{"compound": "Zn3WN4", "space_group": "P-43m, #215", "method": "HSE", "calculated VBM–CBM gap [eV]": 3.14, "observed": "Zn3WN4 (Pmn21): band gap 4.0 eV (powder, diffuse reflectance)"}
{"compound": "Rb2CaCd2Te4", "space_group": "C2/m, #12", "method": "HSE", "calculated VBM–CBM gap [eV]": 2.19}
{"compound": "C6F4I2", "space_group": "P21/c", "system": "at 0.5 GPa", "method": "HSE06+D3", "calculated VBM–CBM gap [eV]": 4.03}
{"compound": "LiZn2FeTe4", "space_group": "I-42m, #121", "method": "HSE", "calculated VBM–CBM gap [eV]": 1.35}
{"compound": "SrPbMgH6", "space_group": "P3m1", "method": "SCAN0", "calculated VBM–CBM gap [eV]": 3.13}
{"compound": "Pd2TiSn", "space_group": "P4/mmm, #123", "method": "HSE", "calculated VBM–CBM gap [eV]": 0.00}
{"compound": "RbHgSe", "space_group": "Pmm2", "method": "r²SCAN+rVV10", "calculated VBM–CBM gap [eV]": 1.76}
{"compound": "PH4I", "space_group": "P4/nmm, #129", "method": "HSE", "calculated VBM–CBM gap [eV]": 4.82}
{"compound": "SrV2O(PO4)2", "space_group": "Pnma", "method": "HSE", "calculated VBM–CBM gap [eV]": 2.43}
{"compound": "CsCu5Se3", "space_group": "Pmma, #51", "method": "r²SCAN", "calculated VBM–CBM gap [eV]": 0.37, "observed": "band gap 1.4 eV (optical absorption)"}
{"compound": "hexagonal YGaO3", "space_group": "P6_3cm, #185", "method": "HSE", "calculated VBM–CBM gap [eV]": 4.74}
{"compound": "CmCoH4", "space_group": "Cmcm", "method": "HSE", "calculated VBM–CBM gap [eV]": 1.31}
{"compound": "ordered Ge0.125Si0.875", "space_group": "P-43m, #215", "system": "-1.2% uniaxial strain along [111]", "method": "HSE", "calculated VBM–CBM gap [eV]": 0.87}
{"compound": "La3Zn2Ga", "space_group": "P4/mmm, #123", "system": "-0.75% biaxial strain in the (100) plane", "method": "r²SCAN", "calculated VBM–CBM gap [eV]": 0.00}
{"compound": "Mn2InTaO6", "space_group": "R3", "method": "r²SCAN", "calculated VBM–CBM gap [eV]": 2.17}
{"compound": "Li2MgUTe4", "space_group": "P2/m, #10", "method": "HSE", "calculated VBM–CBM gap [eV]": 1.61}
{"compound": "CuAg3Mo2Te8", "space_group": "F222, #22", "system": "+2% biaxial strain in the (010) plane", "method": "GW (G0W0 from r²SCAN)", "calculated VBM–CBM gap [eV]": 0.86}
{"compound": "niobium pentoxide", "space_group": "C2/m, #12", "system": "+4.5% shear strain between [001] and [010]", "method": "DD-r²SCANH", "calculated VBM–CBM gap [eV]": 5.08, "observed": "unstrained Nb2O5 (amorphous): band gap 3.4 eV"}
{"compound": "TiAlN2", "space_group": "Cm", "method": "HSE", "calculated VBM–CBM gap [eV]": 0.00}
{"compound": "CuSnOS", "space_group": "P4/nmm", "method": "HSE", "calculated VBM–CBM gap [eV]": 0.00}
{"compound": "potarite (PdHg)", "method": "r²SCAN", "calculated VBM–CBM gap [eV]": 0.00}
{"compound": "ordered Ga0.5Al0.5As", "space_group": "P-4m2, #115", "method": "DFT-LDA", "calculated VBM–CBM gap [eV]": 1.14}
{"compound": "Ba3As2S8", "space_group": "P2_1/c, #14", "method": "HSE", "calculated VBM–CBM gap [eV]": 2.58}
{"compound": "Mg2ZnAs2", "space_group": "P3m1, #156", "method": "HSE", "calculated VBM–CBM gap [eV]": 1.14}
{"compound": "Mg3IrO6", "space_group": "R-3", "method": "v2-sregTM", "remark": "doubtful: a missing or small moment may come from starting with too little spin, or none", "calculated VBM–CBM gap [eV]": 0.00}
{"compound": "orthorhombic calcium silicon nitride", "system": "on the r2SCAN structure", "method": "LC-ωPBE", "calculated VBM–CBM gap [eV]": 10.09, "observed": "optical gap 4.16 eV (orthorhombic, approximate value, diffuse reflection spectrum)"}
{"compound": "In2SnSe3", "space_group": "P21/m", "method": "rev-vdW-DF2", "calculated VBM–CBM gap [eV]": 0.00}
{"compound": "ordered Mg0.25Zn0.75O", "space_group": "Pm, #6", "system": "+0.75% uniaxial strain along [001]", "method": "HSE06@PBE", "calculated VBM–CBM gap [eV]": 3.10, "observed": "Mg0.25Zn0.75O (alloy, P63mc): band gap 3.83 eV (film, optical absorption)"}
{"compound": "NaTl2AlBr6", "space_group": "P-3m1, #164", "method": "HSE", "calculated VBM–CBM gap [eV]": 4.35}
{"compound": "NiAm6Si2S14", "space_group": "P3, #143", "method": "r²SCAN", "calculated VBM–CBM gap [eV]": 0.00}
{"compound": "LuN", "space_group": "Fm-3m", "method": "HSE", "calculated VBM–CBM gap [eV]": 0.85, "observed": "band gap 1.55 eV (rock-salt)"}
{"compound": "PtPd2Cu", "space_group": "Cmmm, #65", "method": "HISS", "calculated VBM–CBM gap [eV]": 0.00}